Simulation summary

## M-YTaO4 (C2/c)
r2SCAN results
enthalpy of formation: -3.6 eV per atom
experimental value: formation enthalpy -2067 kJ/mol (powder, 298 K, oxide melt solution calorimetry)

## Zr4SnSb7 (Pm)
r2SCAN results
density of states at the Fermi energy including spin-orbit interaction: 0.27 per eV per atom